Computed values

We ran PBEsol on IrAg<sub>2</sub>Cu<sub>3</sub> (P2/m) and found that its minimum optical phonon frequency ω<sub>min</sub> at the Γ point (imaginary modes negative) is 59.38 1/cm.
When Sc<sub>5</sub>Ga<sub>2</sub>Al (I4/mcm) is calculated with r²SCAN, the elastic modulus c<sub>11</sub> is 142 GPa, the elastic modulus c<sub>12</sub> is 37.0 GPa, the elastic modulus c<sub>13</sub> is 55.6 GPa, the elastic modulus c<sub>33</sub> is 89.8 GPa, the elastic modulus c<sub>44</sub> is 60.6 GPa and the elastic modulus c<sub>66</sub> is 54.9 GPa.
When Sr<sub>2</sub>GeS<sub>4</sub> (P2<sub>1</sub>/m) is calculated with r²SCAN+rVV10, the bulk modulus B is 40 GPa.
When AgNp<sub>2</sub>I<sub>8</sub> (C2/m) is calculated with r²SCAN+rVV10, the magnetization M is 0.6 Bohr magnetons per atom.
We ran SG4 on Sn<sub>2</sub>Ge<sub>7</sub>Si<sub>3</sub> (P3m1) (remark: without LO-TO splitting) and found that its ω<sub>max</sub>(Γ) is 444 1/cm.
When In<sub>5</sub>P<sub>3</sub>AsSb (Cm) (ε<sub>biax</sub> = +2.25% in the (001) plane) is calculated with r²SCAN, the mean atomic volume is 29 A^3/atom.
When Mg<sub>7</sub>Al<sub>22</sub>O<sub>40</sub> (Cm) is calculated with r²SCAN, the energy above the convex hull is 41 meV atom⁻¹, the crystal binding energy relative to isolated atoms is 6.19 eV atom⁻¹ and the crystal density is 3.61 g cm⁻³.
We ran r²SCAN on CuV3(PO4)6 (R3) and found that its m<sub>e</sub>* (DOS) is 16 m0, its effective conduction band density of states (300 K) is 1.7e+21 cm^-3, its CB1–CB2 separation within the CBM spin channel is 0.00 eV, its valence-band hole effective mass is 18 m0, its hole DOS effective mass is 16 m0 and its N<sub>v</sub> at 300 K is 1.6e+21 cm^-3.
When Sc<sub>3</sub>InS (Pnma) is calculated with r²SCAN, the shear modulus of elasticity is 49 GPa.
When TlPb<sub>2</sub>Mg<sub>2</sub>V<sub>3</sub>O<sub>12</sub> (I4<sub>1</sub>/acd) (temperature: 300) is calculated with Boltzmann equation in r²SCAN+U, the directionally averaged κ<sub>L</sub> at 300 K (BTE, r2SCAN+U) is 0.89 W/(m·K), the minimum over directions of the lattice thermal conductivity κ<sub>l</sub> at 300 K from Boltzmann transport using r2SCAN with a Hubbard U correction is 0.76 W/(m·K), the lattice thermal conductivity anisotropy κ<sub>max</sub>/κ<sub>min</sub> at 300 K (r2SCAN+U, BTE) is 1.25, the mean relative phonon linewidth at 300 K (r2SCAN+U) is 5.9 % and the r2SCAN+U coherence fraction κ<sub>C</sub>/(κ<sub>P</sub> + κ<sub>C</sub>) at 300 K is 67 %.
When Pmc21 AlGaN2(010) [wurtzite (10-10)] on I41/amd TbPO4(110) is calculated with r²SCAN+rVV10, the ideal work of separation is 0.91 J/m², the shortest interfacial contact distance is 1.97 Å and the interface dipole potential is -0.14 eV.
When Sr<sub>2</sub>SiTe<sub>2</sub>Se<sub>2</sub> (P2<sub>1</sub>/m) is calculated with r²SCAN and r²SCAN+rVV10, the high-frequency dielectric constant is 6.07, the ionic permittivity is 13.0, the RI is 2.46, the birefringence magnitude is 0.103, the sub-bandgap reflectance is 0.179 and the α<sub>el</sub> is 31.7 Å³ per formula unit.
When InGaSb<sub>2</sub> (I-42d) is calculated with HSE06, the calculated smallest direct band-gap energy E<sub>g</sub>,dir is 0.47 eV. Experimentally, Ga0.5In0.5Sb (alloy, F-43m) has a band gap of 0.34 eV.
We ran HSE06 on H<sub>i</sub> in perovskite potassium magnesium fluoride (Pm-3m) (remark: further charges may be stable) and found that its (1+/1-) transition level above the valence band is 6.61 eV and its (1+/1-) transition level below the conduction band is 3.00 eV.
When CsCl-type zirconium cobalt is calculated with PBEsol, the enthalpy of formation is -0.3 eV atom⁻¹. In the lab, it shows a formation enthalpy of -71.6 kJ/mol, or -0.371 eV/atom (298 K, direct synthesis calorimetry).
When WMo<sub>2</sub>Al<sub>8</sub> (C2/m) is calculated with r²SCAN, the elastic modulus c<sub>46</sub> is -19.5 GPa.